Simulation summary

According to r²SCAN, Ca3La3B5O15 (P63mc) has an E_above_hull of 0.0 meV atom⁻¹, a cohesion energy of 6.79 eV/atom and a theoretical density of 4.50 g cm⁻³.
According to r2SCAN+rVV10, AuAsTe4 (C2/m) has a Vzz at the As nucleus of -1.72 ×10²¹ V/m², an electric field gradient asymmetry η at the arsenic nucleus of 0.65, an As NQCC (absolute value) of 12.9 MHz and a highest pure quadrupole resonance frequency of arsenic of 6.89 MHz.
At the r²SCAN level, barium calcium molybdenum oxide (Ba2CaMoO6) (Fm-3m) shows an energy separation ΔE to the next valence band of 0.00 eV.
At the r²SCAN level, SiO2 (Ia-3d) shows an E_form of -3.0 eV/atom. When SiO2 (P3221) is measured, the formation enthalpy is -910.6 kJ/mol (298.15 K, CODATA key value).
According to r2SCAN+rVV10, Y2Se2S (Immm) has a net spin moment of 0.0 Bohr magnetons per atom.
At the r²SCAN level, Fe3C-type Pt3Si shows an rms atomic displacement of platinum per Cartesian direction at 0 K of 0.032 Å and an rms atomic displacement of silicon per Cartesian direction at 0 K of 0.048 Å.
At the r2SCAN+U level, chromium zirconium niobium oxide (CrZrNbO6) (P42nm) shows a Vzz at the Cr nucleus of 1.17 ×10²¹ V/m², an electric field gradient asymmetry η at the chromium nucleus of 0.38, a Cr NQCC (absolute value) of 4.23 MHz, a highest pure quadrupole resonance frequency of chromium of 2.17 MHz, a Vzz at the Zr nucleus of 6.96 ×10²¹ V/m² and an electric field gradient asymmetry η at the zirconium nucleus of 0.30.
At the r²SCAN level, lithium calcium neptunium oxide (LiCa2NpO6) (R3) shows a CB1–CB2 separation of 0.99 eV, a hole effective mass mp* of 3.9 mₑ, a hole DOS mass mdh of 12 mₑ, a valence-band effective DOS at 300 K of 1e+21 per cm³ and an energy separation ΔE to the next valence band of 0.02 eV.
At the HSE06 + SOC level, electrons in BiMgO2F (P4mm) shows a maximum PF/τ at 300 K of 2.6 ×10¹⁰ W/(m K² s), a maximum PF/τ at 600 K of 7.2 ×10¹⁰ W/(m K² s) and a maximum PF/τ at 900 K of 13 ×10¹⁰ W/(m K² s).
According to r²SCAN, Ca2CdP2 (Cmc21) has a 4d-projected electron count per Cd site in the occupied bands of 10, an occupied Cd 4d band centre relative to the VBM of -8.68 eV, a 3p-projected electron count per P site in the occupied bands of 4.9 and an occupied P 3p band centre relative to the VBM of -1.79 eV.
At the r2SCAN+rVV10 shifted to the HSE06 gap level, uranium tin telluride (USnTe4) (Cmc21) shows a long-wavelength index of refraction of 3.89, a high-frequency dielectric constant of 15.1, an optical constant n at 589 nm of 4.44, a birefringence in the long-wavelength limit of 1.023, a Δn at 589 nm of 1.816 and a direct-transition absorption onset at α = 1 × 10⁴ cm⁻¹ of 1.22 eV.
According to TM, WTiSSe3 (P3m1) has a calculated VBM–CBM gap of 0.0 eV.
At the r2SCAN+rVV10 level, an ε-Ni3N(10-11)/trigonal Se(10-10) junction (remark: this method failed a lab check: work of separation) shows an ideal work of separation (W_sep) of 2.82 J/m^2.
According to PET-OMat-S (machine-learned potential), the Ta-Pt-Ni compound Ta4PtNi (P4/mcc) has a stiffness matrix element C44 of 92.66 GPa, a Poisson's ratio from the Hill-averaged bulk and shear moduli of 0.325, a polycrystalline P-wave velocity of 4.548 km/s, a transverse elastic wave velocity in the polycrystal of 2.316 km/s and a Debye temperature (elastic) of 302.1 K.
According to r²SCAN, the Nb-W-Zn compound Nb2WZn (P4/mmm) has an elastic shear modulus of 84.6 GPa, an elastic modulus (E) of 221 GPa, a transverse contraction ratio of 0.31, a theoretical density of 11 g cm⁻³, a bulk modulus B of 190 GPa and a universal elastic anisotropy (AU) of 0.09.
According to r²SCAN, Sc4SiSeS2 (P2/m) has an interband ε2 at 3 eV of 6.8 and an interband ε2 at 5 eV of 7.0.
According to r²SCAN, CuZnCr4Se8 (F-43m) (at 300 K) has a median mean free path of heat carriers of 85 nm, a median group velocity of heat-carrying phonons of 2.3 km/s and a median lifetime of heat-carrying phonons of 34 ps.
According to r2SCAN+rVV10, amorphous Sb17Se83 (remark: a learned potential made the glass) has a density (d) of 4.707 g cm⁻³, an average coordination number Z of 2.25, a bond length averaged over all bonds of 2.502 Å and a formation energy of -0.00893 eV/atom.
According to r2SCAN+D3(BJ)-ATM, strontium titanium tin oxide (Sr4TiSnO8) (C2/m) (remark: doubtful) has a CBM effective mass of 2.43 mₑ.
At the r2SCAN+rVV10 level, a neutral Te vacancy in Sc4GeTe4 (C2/m) (site 4i at 0.4 0 0.6, Te-rich) shows a defect formation energy of 3.1 eV.
At the r²SCAN level, gadolinium gallium oxide (Gd3Ga5O12) (P-3m1) shows a net spin moment of 0.0 Bohr magnetons per atom.
At the r2SCAN+rVV10 level, amorphous As16S84 (remark: a learned potential made the glass) shows a phonon heat capacity Cv(100 K) in the harmonic approximation of 0.341 J/g·K, a phonon heat capacity Cv(150 K) in the harmonic approximation of 0.437 J/g·K, a phonon heat capacity Cv(200 K) in the harmonic approximation of 0.500 J/g·K, a phonon heat capacity Cv(250 K) in the harmonic approximation of 0.540 J/g·K, a phonon heat capacity Cv(300 K) in the harmonic approximation of 0.566 J/g·K and a phonon heat capacity Cv(400 K) in the harmonic approximation of 0.595 J/g·K.
At the r²SCAN level, Bi2GdO4Br (P4/mmm) (300 K) shows a lattice thermal conductivity along the a axis of 9.2 W/m-K, a LTC along the b-axis of 9.2 W/m-K and a lattice thermal conductivity along [001] of 1.3 W/m-K.
According to r²SCAN, tetragonal Heusler FeRh2Sb has a net spin moment of 0.9 Bohr magnetons per atom. Experimentally, FeRh2Sb (phase not stated) has a saturation moment per atom of 0.7 μB (77 K, in 7 kOe).
At the HSE06+D3 level, HgCd4Te5 (R3m) shows a volume per atom of 34 Å3/atom.
According to r2SCAN+U, UK2BrCl6 (P1) has an E_above_hull of 55 meV atom⁻¹ and a theoretical density of 2.79 g cm⁻³.
According to r2SCAN with HSE06 band edges, F on O's site in WO3 (Pbcn) (site 8d at 0.22 0.49 0.01, in the growth that favours it most) (remark: further charges may be stable; Its formation energy is below zero at every Fermi level, so either the crystal takes up this defect in bulk, or a competing phase that would limit it isn't listed) has a formation energy with the Fermi level at midgap of -1.43 eV.
According to r2SCAN+rVV10, C2H12O4S (P21/c) has a me*[001] of 2.6 mₑ and a conduction-band effective mass along b of 2.6 mₑ.
At the r2SCAN+U level, iron molybdenum fluoride (FeMoF7) (Imma) shows a maximum local moment m_max of 4.07 μB, a μ_0M_s of 0.00 T and an energy of the lowest non-ferromagnetic order relative to the ferromagnetic state of -57 meV per magnetic atom.
According to r2SCAN+rVV10, 2H-MoSe2 has a unit cell dimension a of 3.305 Å and a c-axis length of 13.10 Å. In the lab, it shows a = 3.289, c = 12.92 Å (2H, powder X-ray diffraction).
According to HISS, CrB-type ScSi has an electronic density of states near the Fermi level (within about 0.2 eV) of 0.385 states/eV per atom and an average electron speed at the Fermi level of 5.999 10⁵ m/s.
According to HSE06, CaNiF6 (R-3) has a calculated smallest valence-to-conduction band separation at the same k-point of 4.46 eV and a calculated band gap with SOC of 4.40 eV.